First-principles data

Within r2SCAN, V4GaAl (Cmmm) is found to have a maximum spin moment within an atomic sphere of 0.94 Bohr magnetons.

Within r²SCAN+rVV10, amorphous arsenic-antimony-selenium (19 at.% As, 31 at.% Sb and 50 at.% Se) (remark: a learned potential made the glass; its conductivities tend to be high) is found to have a minimum thermal conductivity κ$_{min}$ at 300 K from the Cahill model of 0.26 W m-1 K-1, a glass-limit thermal conductivity from Cahill's formula for T ≫ Θ$_D$ of 0.26 W m-1 K-1, a longitudinal sound velocity of 2.23 km s⁻¹ and a shear sound velocity of 1.17 km s⁻¹.

EuAu2GeSi (I4mm) was studied in r2SCAN, where its magnitude of the Eu spin magnetic moment with spin-orbit coupling equals 6.75 Bohr magnetons.

Within r2SCAN, Pt$_4$AgBi (F$\bar{4}$3m) is found to have an interband contribution to ε$_2$ at 3 eV of 18 and an interband contribution to ε$_2$ at 5 eV of 7.6.

Within r2SCAN, Mg$_2$TiSiN$_4$ (Pmn2$_1$) is found to have a gravimetric heat capacity at constant volume (298 K) of 0.722 kJ/(kg K).

Ca$_2$PdPt$_4$Sb$_3$ (P$\bar{4}$m2) was studied in r2SCAN, where its number of electrons in occupied 5p states per Sb atom equals 3.6 and its band center ε_5p − E$_F$ of occupied Sb states equals -4.18 eV.

TiVMo$_4$ (C2/m) was studied in r2SCAN, where its real permittivity ε′ at 633 nm equals -0.55 and its ε$_2$ at 633 nm equals 30.

Within r²SCAN+rVV10, CsPuVS$_4$ (P2$_1$/m) is found to have a d$_{NN}$(V–S) of 2.18 Å, a d$_{NN}$(Pu–S) of 2.77 Å and a d$_{NN}$(Cs–S) of 3.42 Å.

Within HSE06, a vacancy of Be next to a vacancy of Be in wurtzite BeO (P63mc) (remark: v_Be–v_Be(+2) can rearrange into a lower defect; v_Be–v_Be(+1) can rearrange into a lower defect; the host may rearrange around v_Be–v_Be(+1); v_Be–v_Be can rearrange into a lower defect) is found to have a trap level E$_t$ − E$_v$ (+1/+2) of 0.17 eV and a trap depth E$_c$ − E$_t$ (+1/+2) of 9.40 eV.

Within r²SCAN+rVV10, ordered Zr$_2$Te$_{2.5}$Se$_{0.5}$ (C2/m) is found to have a cell volume per atom of 27.2 A^3/atom.

Ba$_2$Au$_2$Sb (C2/m) was studied in r²SCAN+rVV10, where its ⟨q$_{Bader}$⟩(Ba) equals 1.31 e, its ⟨q$_{Bader}$⟩(Au) equals -0.92 e and its ⟨q$_{Bader}$⟩(Sb) equals -0.77 e.

Within r²SCAN shifted to the HSE06 gap + SOC, Cs$_2$Bi$_2$SnS$_6$ (C2/m) is found to have a calculated onset–gap separation (E$_{onset}$ − E$_{gap}$) of 0.36 eV, a direct absorption edge (α = 10 μm⁻¹) of 2.61 eV, a linear absorption coefficient (direct transitions, 589 nm) of 0.71 per μm and an ideal solar cell efficiency η (thickness L = 0.5 μm, direct absorption) of 17.0 %.

Ni$_2$Si(100) (Co2Si type) covered by Sr(111) was studied in r²SCAN+rVV10, where its work of separation equals 2.63 J m-2, its equilibrium contact angle equals 0 degrees and its interface spacing equals 1.92 Å.

Au$_4$SiP$_8$ (I4$_1$/a) was studied in r2SCAN, where its m$_h$* (ab plane) equals 1.0 mₑ and its hole effective mass along the c axis equals 0.58 mₑ.

Within r²SCAN+U, KMnPO$_3$F$_3$ (P2$_1$/c) is found to have a mean onsite force constant of the potassium atoms of 38 N/m, a mean onsite force constant of the manganese atoms of 377 N/m, a mean onsite force constant of the phosphorus atoms of 1036 N/m, a mean onsite force constant of the oxygen atoms of 364 N/m and a mean onsite force constant of the fluorine atoms of 152 N/m.

Within r2SCAN, Y$_{12}$Cu$_6$Bi (Im$\bar{3}$) is found to have a logarithmic volume derivative of the magnetic moment of -4.46 and a K of 54.8 GPa.

Within r²SCAN with HSE06 band edges, Sn replacing Bi (Sn$_{Bi}$) in RbBiCr$_4$O$_{14}$ (P2$_1$/c) is found to have a trap level E$_t$ − E$_v$ (0/+1) of 2.62 eV, a trap depth E$_c$ − E$_t$ (0/+1) of 0.81 eV, a trap level E$_t$ − E$_v$ (-1/0) of 2.81 eV and a trap depth E$_c$ − E$_t$ (-1/0) of 0.61 eV.

SmTiGe (P4/nmm) was studied in r2SCAN, where its G equals 53 GPa and its Young's modulus of elasticity equals 131 GPa.

Within GW (G0W0@r²SCAN), PbGe3Te4 (Pm) (remark: doubtful: the cells may differ in a second way, such as a distortion that only some of them made, so their differences needn't come from the stated change) is found to have a calculated E$_{gap}$ of 0.67 eV.

Within r2SCAN, HfAgAu6 (C2/m) is found to have a main component V$_{zz}$ of the EFG tensor at Hf of 5.58 ×10²¹ V/m², a Hf quadrupolar coupling constant C$_Q$ (absolute value) of 454 MHz, a highest ν$_{NQR}$(Hf) of 91.0 MHz, a main component V$_{zz}$ of the EFG tensor at Ag of -0.67 ×10²¹ V/m² and an EFG asymmetry parameter η at the Ag site of 0.30.

Within PBEsol, InAl$_4$PAs$_4$ (Cm) (remark: doubtful) is found to have an electron effective mass of 0.33 mₑ.

Within r2SCAN, YIrAl (Pnma) is found to have a density of states at the Fermi energy including spin-orbit interaction of 0.53 per eV per atom and an E$_{coh}$ (SOC) of 5.69 eV atom⁻¹.

Mobile electrons in Ba$_3$ThSe$_7$ (Imm2) was studied in HSE06 + SOC, where its Seebeck coefficient S at T = 300 K and doping concentration 1e+18 cm⁻³ equals -527 μV/K, its Seebeck coefficient S at T = 300 K and doping concentration 1e+19 cm⁻³ equals -329 μV/K, its Seebeck coefficient S at T = 300 K and doping concentration 1e+20 cm⁻³ equals -137 μV/K and its Seebeck coefficient S at T = 300 K and doping concentration 1e+21 cm⁻³ equals -16 μV/K.

Within r2SCAN, a neutral In vacancy (V$_{In}$) in ordered In$_{0.125}$Al$_{0.875}$N (Cm) (In-rich limit) is found to have a formation energy without structural relaxation of 6.00 eV and a net moment change of 3 Bohr magnetons.

In the lab, PdAu2F8 (P21/c) shows a volume of 14.45 Å³/atom (diffraction). PdAu$_2$F$_8$ (P2$_1$/c) was studied in r2SCAN, where its cell volume per atom equals 14.4 A^3/atom.

Within r2SCAN, LiPr(CO$_3$)$_2$ (C2/c) (remark: 4f levels left out) is found to have an E_above_hull of 0.0 meV per atom and a crystallographic density D$_x$ of 4.02 g/cm³.

CaTiIr$_2$ (P4/mmm) was studied in r2SCAN, where its Ca 3d PDOS at E$_F$ (states/eV/Ca atom) equals 0.18, its Ti 3d PDOS at E$_F$ (states/eV/Ti atom) equals 0.31 and its Ir 5d PDOS at E$_F$ (states/eV/Ir atom) equals 0.25.

Mg$_2$Sc$_3$Ag (P4/mmm) was studied in PET-OMat-S (machine-learned potential), where its formation energy per atom equals -0.12 eV atom⁻¹.

Y2MoO4(SeO3)2 (P-1) was studied in r²SCAN + SOC, where its magnitude of the valence-band spin splitting equals 0.00 meV, its valence-band spin-splitting constant equals 0.00 eV Å, its conduction-band spin splitting equals 0.00 meV and its k-linear conduction-band spin-splitting coefficient equals 0.00 eV Å.

CeEuAl3O7 (Cmm2) was studied in r²SCAN+U, where its depth of the other spin channel's band edge below the valence band maximum equals 4.67 eV and its opposite-spin conduction band edge above the CBM equals 0.28 eV.

ordered In$_{0.5}$Al$_{0.5}$F$_2$ (C2/c) was studied in r2SCAN, where its elastic tensor component C$_{11}$ equals 76.1 GPa, its elastic tensor component C$_{12}$ equals 27.8 GPa, its elastic tensor component C$_{13}$ equals 37.3 GPa, its elastic tensor component C$_{22}$ equals 79.6 GPa, its elastic tensor component C$_{23}$ equals 28.8 GPa and its elastic tensor component C$_{33}$ equals 71.5 GPa.

Electrons in AuAlSe2 (P42/m) was studied in r²SCAN + SOC, where its Seebeck coefficient S at T = 900 K and doping concentration 1e+18 cm⁻³ equals -722 μV/K, its Seebeck coefficient S at T = 900 K and doping concentration 1e+19 cm⁻³ equals -524 μV/K, its Seebeck coefficient S at T = 900 K and doping concentration 1e+20 cm⁻³ equals -328 μV/K and its Seebeck coefficient S at T = 900 K and doping concentration 1e+21 cm⁻³ equals -147 μV/K.